Simulation summary

KTlO (C2/m); DFT-r2SCAN; density ρ 6.12 g/cc; energy relative to competing phases -107 meV atom⁻¹; cohesive energy 3.03 eV atom⁻¹
Sr₃Fe₂O₄Cl₂ (I4/mmm); DFT-PBE; density ρ 4.67 g/cc; energy relative to competing phases 90 meV atom⁻¹; cohesive energy 4.81 eV atom⁻¹; density of states at the Fermi level 0.27 per eV per atom
MgCu2-type SrAl₂ (Fd3̄m); DFT-PBEsol; density ρ 3.423 g/cc; average distance from each atom to its closest neighbor 3.062 Å; a-axis length 8.191 Å; ⟨dNN⟩ (Al site, 6-fold coordination) 2.896 Å [lab value: a = 8.325 Å; SrAl2 (orthorhombic, Imma): density 3.12 g/cm³]
Sr₄Co₂O₇ (C2/m); r²SCAN+U; density ρ 5.37 g/cc
La₂Ni₂I (Ama2); DFT-r2SCAN; density ρ 6.58 g/cc; energy relative to competing phases -71 meV atom⁻¹; cohesive energy 4.47 eV atom⁻¹; density of states at the Fermi level 0.62 per eV per atom
MnFe2SiN4 (I-42m); DFT-r2SCAN; density ρ 4.81 g/cc; energy relative to competing phases 16 meV atom⁻¹; cohesive energy 5.12 eV atom⁻¹
PtPb2 (I4/mcm); r²SCAN+rVV10; density ρ 14.43 g/cc; energy relative to competing phases 45 meV atom⁻¹; cohesive energy 4.28 eV atom⁻¹; density of states at the Fermi level 0.46 per eV per atom
CsGaSBr₂ (Pna2₁); DFT-PBEsol; density ρ 3.81 g/cc
Gd₂OsO₇ (Cmcm); DFT-r2SCAN; density ρ 6.47 g/cc; energy relative to competing phases 21 meV atom⁻¹; cohesive energy 5.96 eV atom⁻¹
RbNa₃Pd₂C₄ (P2₁/m); r²SCAN+rVV10; density ρ 3.54 g/cc; cohesive energy 4.38 eV atom⁻¹
SrCaMn₂O₆ (I4̄2m); r²SCAN+U; density ρ 5.20 g/cc; energy relative to competing phases 44 meV atom⁻¹
NaCl-type scandium bismuthide; DFT-PBEsol; density ρ 8.039 g/cc; average distance from each atom to its closest neighbor 2.971 Å; a-axis length 5.942 Å; ⟨dNN⟩ (Bi site, 6-fold coordination) 2.971 Å [lab value: a = 5.95 Å (NaCl type)]
Th₂FeSb₂ (Pn3̄m); DFT-r2SCAN; density ρ 9.22 g/cc; energy relative to competing phases 212 meV atom⁻¹; cohesive energy 4.99 eV atom⁻¹; density of states at the Fermi level 0.38 per eV per atom
EuSiF₆ (R3̄); r²SCAN+rVV10; density ρ 4.73 g/cc; energy relative to competing phases 50 meV atom⁻¹; cohesive energy 5.32 eV atom⁻¹
NiCrS2 (R3m); r²SCAN+rVV10; density ρ 4.72 g/cc; energy relative to competing phases 66 meV atom⁻¹; cohesive energy 4.44 eV atom⁻¹; density of states at the Fermi level 0.54 per eV per atom
Li₁₁Pd₄ (P6̄m2); DFT-r2SCAN; density ρ 3.85 g/cc; energy relative to competing phases 37 meV atom⁻¹; cohesive energy 2.50 eV atom⁻¹; density of states at the Fermi level 0.31 per eV per atom